Calculated properties

Calculations on In4Ba5Te4S7 (#44) with LAK yield a computed minimum direct band gap of 1.81 eV. When it is measured, the band gap is 2.13 eV (optical absorption edge).